DFT results

Within r2SCAN, CeCo4B (space group No. 191) is found to have a V/N of 12.4 Å³ per atom. Measurements on CeCo4B (P6/mmm) find a volume of 12.53 Å³/atom (diffraction).
NiMnSc2O6 (space group P21/c) was studied in r2SCAN+U, where its V/N equals 9.9 Å³ per atom.